Simulation summary

| Crystal | Symmetry | Case | Theory | Remark | Result | measured |
|---|---|---|---|---|---|---|
| InCd2LiSe4 | Pmn2_1 | (120) face | r2SCAN | - | surface energy σ 0.35 J/m^2 | - |
| V2Ru3Ir3 | P-6m2 | 99Ru Mössbauer spectrum | r2SCAN | - | Ru isomer shift relative to Ru metal 0.00 mm/s; e²qQ for Ru -0.21 mm/s; ruthenium electric field gradient (Vzz) -2.77 ×10²¹ V/m²; Ru-site field-gradient asymmetry parameter 0.20 | - |
| In2MgSc5 | Amm2 | - | r2SCAN | - | saturation magnetisation μ_0M_s 0.16 T; spin polarization P at the Fermi energy 61 % | - |
| AuGdO3 | Pbcm | - | HSE06 | - | computed band-gap energy 3.67 eV | - |
| BaV2P4O14 | P-1 | - | r2SCAN+U | - | modulus of rigidity 43.5 GPa; modulus of elasticity 104 GPa; ν 0.19; density ρ 3.41 g/cm^3; bulk modulus −V(∂P/∂V) 53.5 GPa; universal anisotropy factor AU 0.49 | - |
| YMgCN3 | R3m | - | r2SCAN | - | density ρ 3.65 g/cm^3; energy above the convex hull of competing phases 75 meV/atom; cohesive energy Ec 5.72 eV per atom | - |
| Ga2Cu2Ca2Ba | R-3m | - | MACE-MPA-0 (machine-learned potential) | doubtful: it relaxed to a cell whose proportions differ from the given one's by over 8% | ΔEf -0.26 eV per atom | - |
| ferruccite (NaBF4) | Cmcm | - | HSE06+D3 | - | cell parameter a 6.772 angstrom; lattice parameter b 6.141 angstrom; lattice parameter c 6.773 angstrom | a = 6.837, b = 6.262, c = 6.792 Å (diffraction, on the paper's own axes) |